hexagonal C40 TiSi2 | r2SCAN | frequency of the lowest Γ-point optical mode (negative values denote imaginary frequencies) 147.9 1/cm
intermetallic LuCuSn (No. 194) | r2SCAN | K0 85 GPa
Cmcm ZrSi2(001) on Pnnm InS(010), fit 3 | r2SCAN+rVV10 (remark: this method failed a lab check: work of separation) | separation work 1.29 J/m^2
KMg4As3 (R-3m) | HSEsol | calculated min. direct gap 1.469 eV
palladium selenide (PdSe) (No. 84) | r2SCAN | resistivity–mean free path product along the worst axis 485 ×10⁻¹⁶ Ω m²
CuAgGeS2Te (Cm) | PET-MAD-S 1.6 (machine-learned potential) | E_form -0.29 eV/atom
Zr2Ni2P3 (C2/m) | r2SCAN | ε2 at 0.5 eV excluding the intraband (Drude) term 64 | ε2 at 0.75 eV excluding the intraband (Drude) term 45 | ε2 at 1 eV excluding the intraband (Drude) term 32 | ε2 at 1.25 eV excluding the intraband (Drude) term 30 | ε2 at 1.5 eV excluding the intraband (Drude) term 23 | ε2 at 2 eV excluding the intraband (Drude) term 17
intermetallic FeNiGaAl (No. 47) | r2SCAN | volume-normalized absorption cross section of a small nanosphere in water (400–700 nm) 18 μm²/μm³ | volume-normalized absorption cross section of a small nanosphere in water (700–1350 nm) 4.1 μm²/μm³
CuAl2-type Mo2B, (100) biaxial strain, ε = -3% | mBEEF (remark: doubtful: the k-mesh, or the interpolation on it, may be too coarse) | electronic density of states near the Fermi level (within about 0.2 eV) 0.637 states/eV per atom
PuGeF7 (No. 4) | r2SCAN+U | magnetic polarization J 0.45 T
Ta2Ru5P (Pbam) | r2SCAN | shortest Ru–P bond length 2.45 angstrom | shortest Ta–Ru bond length 2.64 angstrom
Y2ScS3 (P-3m1) | r2SCAN+rVV10 | E_form -2.24 eV/atom
C8H8BrClO (No. 14) | r2SCAN+rVV10 | hole effective mass along [010] 13 m₀ | hole effective mass mh* at 6° from the (001) normal 19 m₀ | hole effective mass at 6° from the a axis 40 m₀
radium rhodium oxide (RaRh4O8) (No. 166) | r2SCAN | lightness in the CIE L*a*b* color space 50 | a* (CIELAB colour) -4 | b* -12 | chroma C* 13
zirconium vanadium oxide (ZrV2O6) (No. 8) | HSEsol (remark: the magnetic order is undecided) | magnetic moment 0.22 μ_B/atom
SnY4N2S (No. 187), Se_S defect, 1 in every 4 substituted | PBEsol | ΔE_sub 0.73 eV
Pt(111)/rhombohedral oxyfluoride-type YOF(0001) stack | r2SCAN+rVV10 | interface spacing 2.56 angstrom
Ti2Fe2Ni2GaAl (P-4m2) | r2SCAN | Re εr at 633 nm wavelength 7.9 | imaginary part of the dielectric constant at a wavelength of 633 nm 20
intermetallic BaOsGa3 (No. 221) | r2SCAN | average Bader volume per Ba atom 27.5 Å³ | average Bader volume per Os atom 24.7 Å³ | average Bader volume per Ga atom 20.6 Å³
Fe5Pt (Cmmm), (001) surface, ending in Fe2Pt over 3 Fe | r2SCAN | work function φ 4.88 eV
Na6AsPS8 (No. 6) | vdW-DF-cx (remark: doubtful) | hole effective mass (harmonic mean over directions) 4.535 m₀
Ba2ScSbO6 (Fm-3m) | WC | calculated band-gap energy 2.98 eV; vs measured: band gap = 4.2 eV (powder, diffuse reflectance)
cesium scandium sulfide (CsScS2) (No. 15), (010) facet | r2SCAN | surface formation energy 0.11 J/m^2
A-type Gd2O3 | HSE06 | E_form -3.51 eV/atom; vs measured: Gd2O3 (Ia-3): formation enthalpy = -1819.6 kJ/mol, or -3.7718 eV/atom (298.15 K)
intermetallic Zr4MoNi (No. 216) | r2SCAN | Re εr at 633 nm wavelength -2.1 | imaginary part of the dielectric constant at a wavelength of 633 nm 24
Mo6SnGa (P4/mmm) | HSE06 | cell volume per atom 15.8 Å³ per atom
BC8 Si, conduction electrons | HSE06 + spin-orbit coupling | thermoelectric power (TEP) at 600 K with doping of 1e+18 per cubic centimetre 4 μV K⁻¹ | thermoelectric power (TEP) at 600 K with doping of 1e+19 per cubic centimetre -18 μV K⁻¹ | thermoelectric power (TEP) at 600 K with doping of 1e+20 per cubic centimetre -80 μV K⁻¹ | thermoelectric power (TEP) at 600 K with doping of 1e+21 per cubic centimetre -113 μV K⁻¹
SrIn2S4 (Cmcm) | r2SCAN | formation energy relative to the convex hull 50 meV atom⁻¹ | cohesive energy (E_coh) 3.87 eV/atom | density ρ 4.63 g/cm³
Cs2SiSe4 (No. 12), (001) facet | r2SCAN+rVV10 | surface formation energy 0.22 J/m^2
AlGa3Sb3As (No. 6) | PBEsol | polycrystalline longitudinal sound velocity 4.311 km/s | speed of sound (shear waves, polycrystal) 2.443 km/s | Debye temperature from elastic constants 269.0 K
intermetallic Nb3W (No. 225) | r2SCAN | magnetic moment 0.00 μ_B/atom
ZnCd3Te4 (Pm-3m) | LDA | cell volume per atom 25.4 Å³ per atom